ordered Hg0.25Zn0.75S0.5Se0.5 (space group P3m1) by PBEsol -> elastic constant C13 43.34 GPa, elastic constant C33 122.7 GPa, elastic constant C44 22.03 GPa, Poisson's ratio (Hill average) 0.330, longitudinal speed of sound in a polycrystal 4.175 km/s, transverse speed of sound in a polycrystal 2.105 km/s
SbGaP2 (space group R3m) by r2SCAN -> volume 26.8 Å³/atom
Br4Cl2Li2Zr (space group Cc) by HSE06 -> computed band gap 4.07 eV
LaAlSi2 (space group P-3m1) by PBEsol -> density 4.37 g/cm³, states at Fermi level 0.30 per eV per atom
double perovskite strontium copper tungstate by r2SCAN -> formation energy -2.51 eV/atom
BaBrO3Sb (space group R-3) by r2SCAN -> density 4.97 g/cm³, energy above competing phases 11 meV/atom, cohesive energy 4.59 eV/atom
Ruddlesden-Popper distrontium titanate (space group I4/mmm) by HSE06 -> computed band gap 3.52 eV [measured: optical gap = 3.46 eV (from a Tauc plot for an indirect gap, at an unstated temperature, by diffuse reflectance, on a powder)]
PtSc (space group R-3m) by PET-OMAD-S (machine-learned potential) -> bulk modulus 137 GPa
HgO6SrTi2 (space group Immm) by PBE -> bulk modulus 174 GPa
rock-salt SrS (space group Fm-3m) by PBEsol -> shear modulus (Hill average) 34.65 GPa, Young's modulus (Hill average) 85.45 GPa, elastic constant C11 122.9 GPa, elastic constant C12 18.55 GPa, elastic constant C44 26.20 GPa
Ca5MgSn3 (space group Imm2) by HSE06 -> computed band gap 1.01 eV
L12 GeNi3 (space group Pm-3m), external pressure of 4 GPa by PBE (remark: doubtful) -> density of states within about 0.2 eV of the Fermi level 0.468 states/eV per atom
Ni2RuTa2 (space group I4/mmm) by r2SCAN -> density 13.77 g/cm³, energy above competing phases 23 meV/atom, cohesive energy 6.65 eV/atom, states at Fermi level 0.65 per eV per atom
gallium(III) phosphide, ε_biax = -2% in the (111) plane by HSE06 -> computed band gap 2.08 eV [measured: unstrained GaP (zincblende, F-43m): band gap = 2.25 eV (300 K)]
CuGa5Se8 (space group P-42m) by r2SCAN -> mean mass of the heavier carrier 1.36 mₑ
KSmTe2 (space group R-3m), carriers: both by a model fitted to full electron-phonon transport (PBEsol, on bands fitted to HSE06's) -> best power factor with electrons, as a mean over directions, by a model fitted to full matrix elements 12 μW/(cm K²), best power factor with holes, as a mean over directions, by a model fitted to full matrix elements 7.0 μW/(cm K²)